hcp Hf: calculated and measured properties

### C12
| source | value | notes |
|---|---|---|
| r2SCAN meta-GGA | 72.5 GPa | calculated |
| HSEsol | 69.8 GPa | calculated |
| rev-vdW-DF2 | 74.2 GPa | calculated |
| DFT (PBEsol) | 76.39 GPa | calculated |
| PET-OMat-S (machine-learned potential) | 59.33 GPa | calculated |
| MS2 | 72.8 GPa | calculated |
| PBE0 | 65.3 GPa | calculated |
| DFT-LDA | 78.8 GPa | calculated |
| SCAN | 74.1 GPa | calculated |
| BEEF-vdW | 74.2 GPa | calculated |
| DFT (PBE) | 72.13 GPa | calculated |
| RPBE | 65.9 GPa | calculated |
| HSE06 hybrid DFT | 67.7 GPa | calculated |
| r2SCAN+D3 | 73.5 GPa | calculated |
| experiment | 77.2 GPa | hcp, single crystal, 298 K, contains 4.1 mass% Zr |

### Volume
| source | value | notes |
|---|---|---|
| r2SCAN, at 300 K with vibrations | 22.49 Å³/atom | calculated |
| PBEsol, at 300 K with vibrations, on the crystal relaxed again in that | 21.74 Å³/atom | calculated |
| r2SCAN meta-GGA | 22.33 Å³/atom | calculated |
| DFT (PBE) | 22.54 Å³/atom | calculated |
| PET-MAD-S 1.6 (machine-learned potential) | 22.52 Å³/atom | calculated |
| OFR2 | 21.83 Å³/atom | calculated |
| HSE06 hybrid DFT | 22.78 Å³/atom | calculated |
| r2SCAN+D4 | 22.27 Å³/atom | calculated |
| rev-vdW-DF2 | 21.88 Å³/atom | calculated |
| rSCAN | 22.35 Å³/atom | calculated |
| rMS-RPBEl | 22.04 Å³/atom | calculated |
| TPSS | 21.95 Å³/atom | calculated |
| DFT (PBEsol) | 21.55 Å³/atom | calculated |
| PBE0 | 22.79 Å³/atom | calculated |
| experiment | 22.35 Å³/atom | diffraction |
| experiment | 22.38 Å³/atom | diffraction |

### C66
| source | value | notes |
|---|---|---|
| DFT (PBEsol) | 57.5 GPa | calculated |
| rev-vdW-DF2 | 56.5 GPa | calculated |
| HSE06 hybrid DFT | 68 GPa | calculated |
| RPBE | 54.7 GPa | calculated |
| MS2 | 61.5 GPa | calculated |
| PBE0 | 75 GPa | calculated |
| DFT (PBE) | 55.8 GPa | calculated |
| DFT-LDA | 57 GPa | calculated |
| BEEF-vdW | 57.2 GPa | calculated |
| HSE06+D3 | 73.6 GPa | calculated |
| OFR2 | 60.6 GPa | calculated |
| r2SCAN0 | 76.1 GPa | calculated |
| r2SCAN+D3 | 61.3 GPa | calculated |
| r2SCAN meta-GGA | 60 GPa | calculated |
| experiment | 57.2 GPa | hcp, single crystal, 73 K, contains 4.1 mass% Zr |

### Grüneisen parameter at 300 K
| source | value | notes |
|---|---|---|
| DFT (PBE) | 1.242 | calculated |
| DFT (PBEsol) | 1.149 | calculated |
| PET-OMAD-S (machine-learned potential) | 1.167 | calculated |
| r2SCAN meta-GGA | 1.14 | calculated |
| experiment | 0.98 | - |
| experiment | 1 | - |

### Young's modulus
| source | value | notes |
|---|---|---|
| r2SCAN+D3 | 159 GPa | calculated |
| PET-OMat-S (machine-learned potential) | 148 GPa | calculated |
| AM05 | 148 GPa | calculated |
| vdW-DF3-opt2 | 142 GPa | calculated |
| MACE-MPA-0 (machine-learned potential) | 132.7 GPa | calculated |
| DFT (PBE) | 143 GPa | calculated |
| DFT (PBEsol) | 145 GPa | calculated |
| HSE06 hybrid DFT | 178 GPa | calculated |
| DFT-LDA | 140 GPa | calculated |
| r2SCAN meta-GGA | 157 GPa | calculated |
| optB86b-vdW | 144 GPa | calculated |
| vdW-DF-cx | 146 GPa | calculated |
| revPBE | 142 GPa | calculated |
| PBE0 | 193 GPa | calculated |
| experiment | 138 GPa | hcp, 294 K |

### C33
| source | value | notes |
|---|---|---|
| BLYP | 178 GPa | calculated |
| DFT (PBE) | 195.2 GPa | calculated |
| OFR2 | 208 GPa | calculated |
| rev-vdW-DF2 | 203 GPa | calculated |
| r2SCAN meta-GGA | 204 GPa | calculated |
| PBE0 | 236 GPa | calculated |
| AM05 | 208 GPa | calculated |
| DFT-LDA | 215 GPa | calculated |
| B3LYP | 197 GPa | calculated |
| r2SCAN+rVV10 | 208 GPa | calculated |
| BEEF-vdW | 203 GPa | calculated |
| HSE06 hybrid DFT | 214 GPa | calculated |
| r2SCAN+D4 | 205 GPa | calculated |
| DFT (PBEsol) | 206.4 GPa | calculated |
| experiment | 196.9 GPa | α, hcp, single crystal, 298 K, adiabatic |
| experiment | 197 GPa | experimental value quoted from Landolt-Börnstein |

### Lattice constant c
| source | value | notes |
|---|---|---|
| HSE06 hybrid DFT | 5.073 Å | calculated |
| vdW-DF-cx | 4.999 Å | calculated |
| RPBE | 5.114 Å | calculated |
| BLYP | 5.107 Å | calculated |
| AM05 | 4.999 Å | calculated |
| r2SCAN+rVV10 | 5.028 Å | calculated |
| DFT (PBE) | 5.056 Å | calculated |
| PBE0 | 5.078 Å | calculated |
| HSE06+D3 | 4.997 Å | calculated |
| DFT (PBEsol) | 4.995 Å | calculated |
| r2SCAN meta-GGA | 5.031 Å | calculated |
| B3LYP | 5.111 Å | calculated |
| r2SCANh | 5.063 Å | calculated |
| DFT-LDA | 4.944 Å | calculated |
| experiment | 5.07 Å | hcp, 298 K |
| experiment | 5.05 Å | hcp |
| experiment | 5.042 Å | α, hcp, 273 K |
| experiment | 5.051 Å | - |

### Longitudinal speed of sound
| source | value | notes |
|---|---|---|
| DFT (PBE) | 3.723 km/s | calculated |
| revPBE+D3 | 3.76 km/s | calculated |
| MACE-MPA-0 (machine-learned potential) | 3.753 km/s | calculated |
| PET-OMat-S (machine-learned potential) | 3.727 km/s | calculated |
| OFR2 | 3.79 km/s | calculated |
| MS2 | 3.78 km/s | calculated |
| RPBE | 3.71 km/s | calculated |
| PBE+D3 | 3.74 km/s | calculated |
| DFT-LDA | 3.67 km/s | calculated |
| DFT (PBEsol) | 3.716 km/s | calculated |
| vdW-DF3-opt2 | 3.71 km/s | calculated |
| BEEF-vdW | 3.79 km/s | calculated |
| vdW-DF-cx | 3.73 km/s | calculated |
| r2SCAN+D3 | 3.82 km/s | calculated |
| experiment | 3.86 km/s | ultrasonic |
| experiment | 3840 m/s, or 3.84 km/s | polycrystal |
| experiment | 3.67 km/s | 298 K |

### C11
| source | value | notes |
|---|---|---|
| BLYP | 167 GPa | calculated |
| r2SCAN meta-GGA | 192 GPa | calculated |
| PBE0 | 215 GPa | calculated |
| MS2 | 196 GPa | calculated |
| r2SCAN+D4 | 194 GPa | calculated |
| DFT (PBEsol) | 189.4 GPa | calculated |
| vdW-DF2 | 172 GPa | calculated |
| SCAN | 186 GPa | calculated |
| HSE06 hybrid DFT | 204 GPa | calculated |
| r2SCAN0 | 220 GPa | calculated |
| optB86b-vdW | 189 GPa | calculated |
| DFT-LDA | 193 GPa | calculated |
| DFT (PBE) | 181 GPa | calculated |
| r2SCAN+rVV10 | 196 GPa | calculated |
| experiment | 181.1 GPa | α, hcp, single crystal, 298 K, adiabatic |
| experiment | 181 GPa | experimental value quoted from Landolt-Börnstein |
| experiment | 189.1 GPa | hcp, single crystal, 73 K, contains 4.1 mass% Zr |

### Entropy at 300 K
| source | value | notes |
|---|---|---|
| PET-OMAD-S (machine-learned potential) | 45.84 J/(K mol Hf) | calculated |
| DFT (PBEsol) | 44.94 J/(K mol Hf) | calculated |
| DFT (PBE) | 45.33 J/(K mol Hf) | calculated |
| experiment | 43.6 J/(mol K) | standard entropy, 298 K |